Computed values

EuAlF6 (Fm-3m) by HSE06 -> calculated min. direct gap 5.27 eV
Na3Y2US6 (C2/m) by HSE06 -> calculated min. direct gap 1.19 eV
Hf2(PO4)2(SO4) (Cc) by r²SCAN -> calculated min. direct gap 5.71 eV, calculated band gap in the presence of spin-orbit coupling 5.59 eV
C11H14CuN4O7 (P-1) by r²SCAN+rVV10 -> calculated min. direct gap 1.79 eV
LaCo3O6 (Cmcm) by HSE06 -> calculated min. direct gap 4.17 eV
C2H5ClN4 (P21/c) by r²SCAN+rVV10 -> calculated min. direct gap 4.50 eV
PF3 (Cm) by HSE06 -> calculated min. direct gap 7.49 eV
CsBS3O11 (P21/c) by HSE06 -> calculated min. direct gap 7.94 eV, calculated band gap in the presence of spin-orbit coupling 7.94 eV
Cs2UF6 (Immm) by HSE06 -> calculated min. direct gap 3.53 eV
C30H28N2O4 (P-1) by HSE06 -> calculated min. direct gap 3.65 eV, calculated band gap in the presence of spin-orbit coupling 3.53 eV
TaSe2 (tantalum diselenide) (C2/m) by r²SCAN+rVV10 -> calculated min. direct gap 0.47 eV, calculated band gap in the presence of spin-orbit coupling 0.29 eV [lab value: TaSe2 (phase not stated): band gap = 0 eV (a metal, no gap)]
PrAlO3 (praseodymium aluminate) (P21/c), no spin by r²SCAN (remark: 4f levels left out) -> calculated min. direct gap 5.01 eV
CdNiF6 (R-3) by HSE06 -> calculated min. direct gap 3.97 eV, calculated band gap in the presence of spin-orbit coupling 3.97 eV
C8H4K2O4 (P21/c) by HSE06 -> calculated min. direct gap 4.53 eV, calculated band gap in the presence of spin-orbit coupling 4.53 eV
C6H18Cl4CoN2 (P-1) by HSE06 -> calculated min. direct gap 4.77 eV
Cu2MgIn2S5 (C2221) by HSE06 -> calculated min. direct gap 1.54 eV
spinel Y2ZnSe4 by HSE06 -> calculated min. direct gap 1.06 eV, calculated band gap in the presence of spin-orbit coupling 0.91 eV
KPbTbCl6 (P-31c) by HSE06 (remark: 4f levels left out) -> calculated min. direct gap 5.71 eV
Li3YSe3 (R-3) by HSE06 -> calculated min. direct gap 3.80 eV, calculated band gap in the presence of spin-orbit coupling 3.32 eV
molybdenum trioxide-II by GW (G0W0@r²SCAN) -> calculated min. direct gap 4.61 eV, quasiparticle weight at the valence band maximum 0.73, quasiparticle renormalization factor Z at the CBM 0.77, calculated band gap in the presence of spin-orbit coupling 3.67 eV, calculated minimum vertical band gap in the presence of SOC 4.61 eV [lab value: MoO3 (Pnma): band gap = 2.9 eV (crystalline); MoO3 (orthorhombic alpha-MoO3, Pnma): smallest direct gap = 3.2 eV (nanostructure, diffuse reflectance spectroscopy)]
NiSi(BO3)2 (R-3) by HSE06 -> calculated min. direct gap 5.94 eV, density 4.21 g cm⁻³, energy relative to the most stable decomposition products 70 meV per atom
pyrochlore Am2Hf2O7 by r²SCAN -> calculated min. direct gap 0.50 eV, calculated band gap in the presence of spin-orbit coupling 0.34 eV
NdCrOS2 (C2/m) by HSE06 (remark: 4f levels left out) -> calculated min. direct gap 1.98 eV
YMg2Cr3S8 (R-3m) by r²SCAN -> calculated min. direct gap 1.79 eV